Computed values

At the r2SCAN+rVV10 level, hexagonal SrPtSb (strontium platinum antimonide) in P6̄m2, hexagonal shows a plasma frequency of 4.86 eV, a rms Fermi velocity of 7.39 ×10⁵ m/s, a resistivity times mean free path of 16.2 ×10⁻¹⁶ Ω m², a lowest plasma frequency of 3.01 eV, a highest plasma frequency of 5.56 eV and a resistivity times mean free path along best axis of 13.5 ×10⁻¹⁶ Ω m².

At the HSE06 with spin–orbit coupling level, conduction electrons in orthorhombic Al₅P₃Se₃ in Pmm2, orthorhombic shows a highest power factor over relaxation time (300 K) of 5.7 ×10¹⁰ W/(m K² s), a highest power factor over relaxation time (600 K) of 19 ×10¹⁰ W/(m K² s) and a highest power factor over relaxation time (900 K) of 35 ×10¹⁰ W/(m K² s).

At the r2SCAN with HSE06 band edges level, a sulfur vacancy defect in tetragonal F₄La₂S₂Sr in I4/mmm, tetragonal (remark: further charges may be stable) shows an emission width at 300 K (hole capture at charge +1) of 0.45 eV.

At the r2SCAN+DMFT at 600 K with a fixed double counting, paramagnetic level, tetragonal dimanganese boride in I4/mcm, tetragonal shows a paramagnet's gap by DMFT of 0.0 eV, a largest instantaneous local moment along one axis by DMFT of 2.01 μB and a paramagnet's largest lasting local moment along one axis by DMFT of 0.44 μB. As measured, Mn2B (phase not stated) has a band gap of 0 eV (a metal, no gap).

According to r2SCAN+rVV10, amorphous 95.3HfO₂-4.7La₂O₃ (mol%) (remark: a learned potential made the glass) has a mean Born charge (Hf) of 4.99 e, a mean Born charge (La) of 4.28 e and a mean Born charge (O) of -2.52 e.

According to r2SCAN, monoclinic CaAuGaAl intermetallic in C2/m, monoclinic has an interband ε2 (0.5 eV) of 33, an interband ε2 (0.75 eV) of 30, an interband ε2 (1 eV) of 22, an interband ε2 (1.25 eV) of 21, an interband ε2 (1.5 eV) of 23 and an interband ε2 (2 eV) of 23.

According to r2SCAN, CsH5I2O6F4 in P21/c has a gap slope with pressure of -92.8 meV/GPa, a theoretical gap slope with log volume of 1.73 eV, a theoretical least direct gap slope with log volume of 1.73 eV and a hydrostatic bulk modulus of 18.6 GPa.

At the r2SCAN level, monoclinic AuAg₅Zn₆ intermetallic in C2/m, monoclinic shows a volume of 15.5 Å³/atom.

According to r2SCAN+rVV10, Hf(HPO4)2·H2O in P21/c has a gap slope with pressure of -14.3 meV/GPa, a theoretical gap slope with log volume of 0.35 eV, a theoretical least direct gap slope with log volume of 0.06 eV and a hydrostatic bulk modulus of 24.1 GPa.

At the r2SCAN level, tetragonal LiThRhGe₂ (lithium thorium rhodium germanide) in I4̄m2, tetragonal shows a volume of 18.3 Å³/atom.

According to r2SCAN, MnPdAu2 in I-4m2 has a colour CIELAB (L*) of 77, a colour CIELAB (a*) of -1, a colour CIELAB (b*) of 2 and a colour CIELAB (C*) of 2.

At the r2SCAN level, monoclinic Ta₂Se₃ (tantalum selenide) in P2₁/m, monoclinic (-2.4% equibiaxial strain in (100)) shows a lattice constant a of 6.695 Å, a lattice constant b of 3.343 Å, a lattice constant c of 9.047 Å, a density of 10.11 g/cm³, a mean distance to the nearest neighbour of 2.563 Å and a shortest distance from Ta to its first shell of neighbours of 2.516 Å. As measured, Ta2Se3 (P21/m) has a = 6.495, b = 3.408, c = 9.206 Å (cell quoted from ICSD 42982, on the paper's own axes). As measured, unstrained Ta2Se3 (Mo2S3 type, P21/m) has a density of 10.04 g/cm³ (X-ray density, X-ray diffraction).

According to r2SCAN with HSE06 band edges, chlorine at the oxygen position in cubic Ca₆HfO₈ (calcium hafnium oxide) in Fm3̄m, cubic (24e position (0.22, 0, 0), grown under conditions most conducive to this defect) (remark: further charges may be stable) has a formation energy with Fermi level in mid gap of -0.16 eV.

At the r2SCAN level, tetragonal CsKU₂O₇ (cesium potassium uranium oxide) in P4/mmm, tetragonal shows an electron effective mass of 39.00 m_e.

According to dielectric-dependent PBE0, the interface between a-Al₀.₈Y₀.₂O₁.₅ and GaSb (remark: a learned potential made the glass; this method failed its lab check) has a theoretical insulator gap of 6.892 eV.

At the LAK level, trigonal AgCdNaSSe in P3m1, trigonal (-1.5% strain applied along the [11̄00] axis) shows a theoretical band gap of 0.43 eV.